Simulation summary

| Formula | Symmetry | Case | Method | Remark | Result | experimental value |
|---|---|---|---|---|---|---|
| monoclinic cobalt tin tantalum sulfide CoSn₂TaS₈ | Pm, #6 | - | r²SCAN+rVV10 | - | theoretical density 4.87 g/cm³; energy above the convex hull of competing phases 41 meV atom⁻¹; E_coh 4.39 eV atom⁻¹ | - |
| tetragonal thallium gallium telluride TlGaTe₂ | I4/mcm, #140 | Cd_Ga, 1-in-8 replacement | WC | - | theoretical largest eigenvalue gap in the neighborhood of the Fermi level 0.350 eV; theoretical gap between the highest occupied and lowest unoccupied levels 0.000 eV | undoped TlGaTe2 (I4/mcm): band gap 1.2 eV (indirect) |
| AlB2-type ZrB₂ | - | (101̄0)-plane biaxial strain: +1%, cell clamped out of plane | PBEsol | - | e-ph coupling constant 0.118; electronic MFP λ_e (T = 300 K) 47.36 nm | - |
| TlSiH2Br | P21/m | - | a fit to the RPA's screening (on r²SCAN's bands) | - | screening parameter μ 1.11 Å⁻¹ | - |
| tetragonal CaB₂H₈ | I4̄2d, #122 | - | HSE06 | - | cell volume per atom 16.0 A^3/atom | - |
| β-CrRbCl₃ | - | - | PBE | - | max. atomic moment 3.30 μ_B; μ_0M 0.00 T; FM stabilisation energy against the most favourable competing order -55 meV per magnetic atom | - |
| dolomite MgCaC₂O₆ | - | - | SCAN | - | theoretical band gap 5.82 eV | - |
| rock-salt CaS | Fm-3m | at 1 GPa | PBEsol | - | incompressibility 66 GPa | CaS (Fm-3m) at ambient pressure: bulk modulus 56.7 GPa (298 K, isothermal) |
| orthorhombic barium mercury arsenide Ba₂HgAs₂ | Cmc2₁, #36 | - | r²SCAN+rVV10 with independent particles and HSE06's gap | - | abs. coeff. (1310 nm) 2.12 per μm | - |
| tetragonal copper beryllium gallium sulfide CuBe₂GaS₄ | I4̄, #82 | - | HSE06 | - | net magnetic moment μ 0.00 μB/atom | - |
| cubic calcium fluoride CaF₂ | Fm3̄m, #225 | biaxially strained by -3% in the (001) plane | PBEsol | - | lowest Γ-point phonon frequency excluding acoustic modes (imaginary reported as negative) 279.4 cm^-1; κ_l,avg (300 K) 13.20 W/m·K; phonon thermal conductivity κ_ph in the plane normal to c at 300 K 13.30 W/m·K; lattice thermal conductivity in the c direction at 300 K 12.97 W/m·K; κ_l,avg (300 K, no isotope scattering) 13.29 W/m·K | unstrained CaF2 (Fm-3m): thermal conductivity 9.2 W/(m K) (295 K); unstrained CaF2 (cubic, Fm-3m): thermal conductivity 9.71 W/(m K) (single crystal, 309 K), thermal conductivity 10 W/(m K) |
| orthorhombic RaLiSF | Cmcm, #63 | - | r2SCAN | - | theoretical density 5.69 g/cm³; E_coh 4.38 eV atom⁻¹ | - |
| rhombohedral sodium actinium oxide NaAcO₂ | R3̄m, #166 | - | r2SCAN | - | cell volume per atom 17.5 A^3/atom | - |
| trigonal gallium aluminum phosphide GaAlP₂ | P3m1, #156 | - | PET-OMat-S (machine-learned potential) | - | cell volume per atom 20.9 A^3/atom | - |
| BaPb2S3 | P-3m1 | - | r²SCAN+rVV10 | - | electron DOS mass 0.32 m0; minimum directional electron effective mass 0.23 m0; electron effective mass in the heaviest direction 0.73 m0; vertical energy gap from the conduction band edge to the next band up 1.43 eV; DOS effective mass m_d* for holes 0.91 m0; lowest hole effective mass in any crystal direction 0.49 m0 | - |
| tetragonal Fe₂O₅As | I4₁md, #109 | - | r²SCAN+U | - | max. atomic moment 3.79 μ_B; μ_0M 0.00 T; FM stabilisation energy against the most favourable competing order -40 meV per magnetic atom | - |
| orthorhombic intermetallic ZrPd₅ | Cmmm, #65 | - | r2SCAN | - | formation energy -0.62 eV atom⁻¹ | - |
| Tl2O2F | C2/m | - | r²SCAN+rVV10 | - | cell volume per atom 19.7 A^3/atom | - |
| hexagonal intermetallic YNi₃Cu₂ | P6/mmm, #191 | - | r2SCAN | - | theoretical density 7.95 g/cm³; energy above the convex hull of competing phases 6 meV atom⁻¹; E_coh 4.56 eV atom⁻¹; D(E_F) 0.65 per eV per atom | - |
| orthorhombic hafnium vanadium oxide Hf₃VO₈ | Amm2, #38 | - | LDA | - | maximum local spin moment 0.985 μ_B | - |
| B2 CsCl | - | 6 GPa | LDA | without LO-TO splitting | top zone-centre optical mode 164 cm^-1 | CsCl (Pm-3m): highest zone-centre phonon 101 cm⁻¹ (film, far-infrared transmission) |
| tetragonal SnO | - | free-standing 2D crystal, 4-layer-thick film | PBE+D3(BJ) | - | cleavage energy E_cl 0.58 J m⁻² | - |
| monoclinic intermetallic HfCu | P2₁/m, #11 | - | PBE | - | theoretical density 11.68 g/cm³; energy above the convex hull of competing phases 50 meV atom⁻¹; E_coh 5.09 eV atom⁻¹; D(E_F) 0.93 per eV per atom | - |
| BaIrO3 | Pnma | - | PBE | - | max. atomic moment 0.09 μ_B; μ_0M 0.00 T; abs(P(E_F)) 0.0 %; FM stabilisation energy against the most favourable competing order -3 meV per magnetic atom | BaIrO3 (9R, C2/m): saturation moment per atom 0.006 μB (single crystal, weak ferromagnetism, approximate, below Tc) |